Computed values

1. Cu2ZnNiTe4 (copper zinc nickel telluride) (I-42m, tetragonal): r²SCAN+rVV10 electron occupation of the 3d subshell per copper atom 9.7, centroid of the occupied Cu 3d PDOS (E_F = 0) -2.67 eV, electron occupation of the 3d subshell per zinc atom 10, centroid of the occupied Zn 3d PDOS (E_F = 0) -7.08 eV, electron occupation of the 3d subshell per nickel atom 8.8, centroid of the occupied Ni 3d PDOS (E_F = 0) -2.03 eV
2. Ca2Au3Zn4In intermetallic (P-4m2, tetragonal): r2SCAN distance between the nearest gold and zinc atoms 2.51 angstrom, distance between the nearest zinc and indium atoms 2.69 angstrom, distance between the nearest calcium and gold atoms 3.24 angstrom
3. GdVxGa1−xO3 (x = 0.125) (Pnma, orthorhombic), configurationally random alloy: r²SCAN+U alloy mixing energy E_mix 1.2 meV atom⁻¹, ΔH_mix/[x(1 − x)] 0.053 eV per shared site, spin magnetisation per atom 1.35 μB per atom, ρ_calc 8.04 g/cc, relative volume deviation from Vegard's law 0.0 %
4. C30H32N2O2S2Si2 (P-1, triclinic): r²SCAN+rVV10 elastic tensor component C45 0.7 GPa, elastic tensor component C46 0.8 GPa, elastic tensor component C56 -0.4 GPa
5. Ca2Cu2In (Immm): r2SCAN ε′(633 nm) -12, imaginary part of the dielectric function at 633 nm 8.5
6. CaNiGa2 intermetallic (Cmcm, orthorhombic): r2SCAN cell volume per atom 18.0 A^3/atom [experiment: volume 18.29 Å³/atom (293 K, diffraction)]
7. Sc4GeBiSe2 (P2/m, monoclinic): r2SCAN absorption cross section per unit volume of a small sphere in water from 400 to 700 nm 15 μm²/μm³, absorption cross section per unit volume of a small sphere in water from 700 to 1350 nm 5.7 μm²/μm³
8. BaRh4Ge6 (barium rhodium germanide) (I-42m, tetragonal): r2SCAN electronic DOS at the Fermi energy 0.26 per eV per atom